Zn2TeCl2O3 (Pccn, Z = 8, 123 K, diffraction) | lab-measured | unit-cell volume 1238 Å³, or 19.34 Å³ per atom
Dy2CuTe2S2O14 (P-1, 21 atoms per cell, 100 K, diffraction) | lab-measured | unit-cell volume 279.7 Å³, or 13.32 Å³ per atom
FeTe2BrO5 (P21/c, Z = 8, 291 K, diffraction) | lab-measured | unit-cell volume 1200 Å³, or 16.67 Å³ per atom
Cu3Sn (Cmcm, Z = 20, 293 K, diffraction) | lab-measured | unit-cell volume 1143 Å³, or 14.29 Å³ per atom
TaBiO4 (Pnna, Z = 4, diffraction) | lab-measured | unit-cell volume 329.3 Å³, or 13.72 Å³ per atom
IrPSe (pyrite type, P213, 12 atoms per cell, 298 K, ordered) | lab-measured | unit-cell volume 194.9 Å³, or 16.24 Å³ per atom
K4Na2Si6O15 (C2/c, Z = 4, 150 K, diffraction) | lab-measured | unit-cell volume 1590 Å³, or 14.72 Å³ per atom
C2H6O3N8 (P-1, 38 atoms per cell, 173 K, diffraction) | lab-measured | unit-cell volume 372 Å³, or 9.79 Å³ per atom
ThMn2Si2 (I4/mmm, Z = 2, diffraction) | lab-measured | unit-cell volume 169.7 Å³, or 16.97 Å³ per atom
YB4 (UB4 type, P4/mbm, Z = 4, 298 K) | lab-measured | unit-cell volume 202.4 Å³, or 10.12 Å³ per atom
Fe4GaSb12 (filled skutterudite, Im-3, 34 atoms per cell, metastable compound) | lab-measured | unit-cell volume 769.8 Å³, or 22.64 Å³ per atom
TiC (fcc rocksalt, Fm-3m, 8 atoms per cell, ceramic, X-ray diffraction) | lab-measured | unit-cell volume 80.9 Å³, or 10.11 Å³ per atom